DFT results

According to r²SCAN+U, SrNbV2O8 (space group P-3m1) (remark: metallic, and in good metals electrons carry most of the heat) has a bulk over shear modulus of 2.64, a longitudinal sound speed of 5.57 km/s, a transverse sound speed of 2.79 km/s, a mean sound speed of 3.13 km/s, a Debye temperature of 377 K and a minimum lattice thermal conductivity of 1.0 W/(m K). At the r²SCAN level, CoYC<sub>2</sub> (space group Cc, monoclinic) (remark: metallic, and in good metals electrons carry most of the heat) shows a bulk over shear modulus of 1.90, a longitudinal sound speed of 7.22 km/s, a transverse sound speed of 4.02 km/s, a mean sound speed of 4.47 km/s, a Debye temperature of 582 K and a minimum lattice thermal conductivity of 1.6 W/(m K). At the r²SCAN level, Al<sub>2</sub>PtPdCa (space group P4/nmm, tetragonal) (remark: metallic, and in good metals electrons carry most of the heat) shows a bulk over shear modulus of 4.95, a longitudinal sound speed of 4.37 km/s, a transverse sound speed of 1.74 km/s, a mean sound speed of 1.97 km/s, a Debye temperature of 221 K and a minimum lattice thermal conductivity of 0.62 W/(m K). At the r²SCAN level, GaSr<sub>3</sub>N<sub>3</sub> (space group P6<sub>3</sub>/m, hexagonal) shows a bulk over shear modulus of 1.64, a longitudinal sound speed of 5.14 km/s, a transverse sound speed of 2.98 km/s, a mean sound speed of 3.31 km/s, a Debye temperature of 368 K and a minimum lattice thermal conductivity of 0.86 W/(m K). At the r²SCAN+rVV10 level, PaTa6Cl18 (space group R-3) shows a bulk over shear modulus of 1.30, a longitudinal sound speed of 2.81 km/s, a transverse sound speed of 1.73 km/s, a mean sound speed of 1.91 km/s, a Debye temperature of 194 K and a minimum lattice thermal conductivity of 0.40 W/(m K). According to r²SCAN, Mn<sub>8</sub>VNb<sub>3</sub> (space group P1, triclinic) (remark: metallic, and in good metals electrons carry most of the heat) has a bulk over shear modulus of 1.14, a longitudinal sound speed of 5.48 km/s, a transverse sound speed of 3.49 km/s, a mean sound speed of 3.83 km/s, a Debye temperature of 468 K and a minimum lattice thermal conductivity of 1.2 W/(m K). According to r²SCAN, YMg2Sn2 (space group P4/mmm) (remark: metallic, and in good metals electrons carry most of the heat) has a bulk over shear modulus of 3.24, a longitudinal sound speed of 4.01 km/s, a transverse sound speed of 1.88 km/s, a mean sound speed of 2.11 km/s, a Debye temperature of 214 K and a minimum lattice thermal conductivity of 0.50 W/(m K). Experiment gives Sr2YIrO6 (P21/c) a Debye temperature of 426 K (from the heat capacity, on single crystals). At the r²SCAN level, Sr2YIrO6 (space group Fm-3m) shows a bulk over shear modulus of 2.54, a longitudinal sound speed of 6.00 km/s, a transverse sound speed of 3.05 km/s, a mean sound speed of 3.42 km/s, a Debye temperature of 422 K and a minimum lattice thermal conductivity of 1.2 W/(m K). According to r²SCAN+U, CrGaCoO<sub>4</sub> (space group P4<sub>1</sub>22, tetragonal) has a bulk over shear modulus of 2.40, a longitudinal sound speed of 7.37 km/s, a transverse sound speed of 3.81 km/s, a mean sound speed of 4.27 km/s, a Debye temperature of 582 K and a minimum lattice thermal conductivity of 1.7 W/(m K). At the r²SCAN level, ordered Ba<sub>0.5</sub>Ca<sub>0.5</sub>F<sub>2</sub> (space group P4/mmm, tetragonal) shows a bulk over shear modulus of 2.34, a longitudinal sound speed of 5.14 km/s, a transverse sound speed of 2.68 km/s, a mean sound speed of 3.00 km/s, a Debye temperature of 351 K and a minimum lattice thermal conductivity of 0.90 W/(m K). At the r²SCAN level, Rh<sub>2</sub>Ca<sub>3</sub>Ge<sub>4</sub> (space group C2/m, monoclinic) (remark: metallic, and in good metals electrons carry most of the heat) shows a bulk over shear modulus of 1.93, a longitudinal sound speed of 4.74 km/s, a transverse sound speed of 2.62 km/s, a mean sound speed of 2.92 km/s, a Debye temperature of 317 K and a minimum lattice thermal conductivity of 0.74 W/(m K). According to r²SCAN, Sn3GeO8 (space group Immm) has a bulk over shear modulus of 2.09, a longitudinal sound speed of 7.18 km/s, a transverse sound speed of 3.88 km/s, a mean sound speed of 4.33 km/s, a Debye temperature of 574 K and a minimum lattice thermal conductivity of 1.6 W/(m K). At the r²SCAN+rVV10 level, La<sub>4</sub>GeSb<sub>2</sub>Te (space group P2/m, monoclinic) (remark: metallic, and in good metals electrons carry most of the heat) shows a bulk over shear modulus of 1.76, a longitudinal sound speed of 4.06 km/s, a transverse sound speed of 2.31 km/s, a mean sound speed of 2.56 km/s, a Debye temperature of 237 K and a minimum lattice thermal conductivity of 0.46 W/(m K). According to r²SCAN, ZnSc<sub>2</sub>B<sub>2</sub> (space group Cmmm, orthorhombic) (remark: metallic, and in good metals electrons carry most of the heat) has a bulk over shear modulus of 1.26, a longitudinal sound speed of 7.47 km/s, a transverse sound speed of 4.64 km/s, a mean sound speed of 5.11 km/s, a Debye temperature of 641 K and a minimum lattice thermal conductivity of 1.7 W/(m K). At the r²SCAN level, Ho11In6Si4 (space group I4/mmm) (remark: metallic, and in good metals electrons carry most of the heat) shows a bulk over shear modulus of 1.60, a longitudinal sound speed of 4.01 km/s, a transverse sound speed of 2.34 km/s, a mean sound speed of 2.60 km/s, a Debye temperature of 265 K and a minimum lattice thermal conductivity of 0.57 W/(m K). At the r²SCAN level, Mn<sub>2</sub>SiSe<sub>4</sub> (space group Pnma, orthorhombic) shows a bulk over shear modulus of 2.03, a longitudinal sound speed of 4.29 km/s, a transverse sound speed of 2.34 km/s, a mean sound speed of 2.61 km/s, a Debye temperature of 273 K and a minimum lattice thermal conductivity of 0.62 W/(m K). According to r²SCAN, W6MoCr (space group Cmmm) (remark: metallic, and in good metals electrons carry most of the heat) has a bulk over shear modulus of 1.99, a longitudinal sound speed of 5.44 km/s, a transverse sound speed of 2.98 km/s, a mean sound speed of 3.33 km/s, a Debye temperature of 398 K and a minimum lattice thermal conductivity of 1.0 W/(m K). According to r²SCAN, AlNi<sub>4</sub>Ca<sub>2</sub>Si<sub>3</sub> (space group P-4m2, tetragonal) (remark: metallic, and in good metals electrons carry most of the heat) has a bulk over shear modulus of 2.28, a longitudinal sound speed of 6.30 km/s, a transverse sound speed of 3.32 km/s, a mean sound speed of 3.71 km/s, a Debye temperature of 445 K and a minimum lattice thermal conductivity of 1.2 W/(m K). According to r²SCAN+U, VNiF<sub>6</sub> (space group P-1, triclinic) has a bulk over shear modulus of 0.89, a longitudinal sound speed of 4.50 km/s, a transverse sound speed of 3.02 km/s, a mean sound speed of 3.30 km/s, a Debye temperature of 429 K and a minimum lattice thermal conductivity of 1.1 W/(m K). According to r²SCAN+rVV10, CdK<sub>4</sub>Br<sub>6</sub> (space group R-3c, rhombohedral) has a bulk over shear modulus of 1.82, a longitudinal sound speed of 3.01 km/s, a transverse sound speed of 1.70 km/s, a mean sound speed of 1.89 km/s, a Debye temperature of 177 K and a minimum lattice thermal conductivity of 0.35 W/(m K). At the r²SCAN level, AlGa<sub>2</sub>Y<sub>2</sub> (space group C2/m, monoclinic) (remark: metallic, and in good metals electrons carry most of the heat) shows a bulk over shear modulus of 1.46, a longitudinal sound speed of 5.32 km/s, a transverse sound speed of 3.18 km/s, a mean sound speed of 3.52 km/s, a Debye temperature of 376 K and a minimum lattice thermal conductivity of 0.84 W/(m K). According to r²SCAN+U, V<sub>6</sub>O<sub>11</sub>F (space group C2, monoclinic) has a bulk over shear modulus of 2.02, a longitudinal sound speed of 8.95 km/s, a transverse sound speed of 4.89 km/s, a mean sound speed of 5.45 km/s, a Debye temperature of 753 K and a minimum lattice thermal conductivity of 2.2 W/(m K). According to r²SCAN, Sc<sub>2</sub>GeO<sub>5</sub> (space group C2/c, monoclinic) has a bulk over shear modulus of 2.28, a longitudinal sound speed of 7.84 km/s, a transverse sound speed of 4.12 km/s, a mean sound speed of 4.61 km/s, a Debye temperature of 588 K and a minimum lattice thermal conductivity of 1.6 W/(m K). According to r²SCAN, Ir<sub>2</sub>CoW (space group Cmcm, orthorhombic) (remark: metallic, and in good metals electrons carry most of the heat) has a bulk over shear modulus of 2.01, a longitudinal sound speed of 5.27 km/s, a transverse sound speed of 2.88 km/s, a mean sound speed of 3.21 km/s, a Debye temperature of 400 K and a minimum lattice thermal conductivity of 1.1 W/(m K).